Measured properties

CdSnAs2 (chalcopyrite, I-42d, 16 atoms per cell) | lab-measured | unit cell volume 441.1 Å³, or 27.57 Å³ per atom
CsCl (B1, Fm-3m, 8 atoms per cell, high-temperature form, above 470 C) | lab-measured | unit cell volume 357 Å³, or 44.63 Å³ per atom
Na3PuO4 (Fmmm, 64 atoms per cell, 298 K, diffraction) | lab-measured | unit cell volume 852.4 Å³, or 13.32 Å³ per atom
BaGe3Rh (I4mm, Z = 2) | lab-measured | unit cell volume 210.3 Å³, or 21.03 Å³ per atom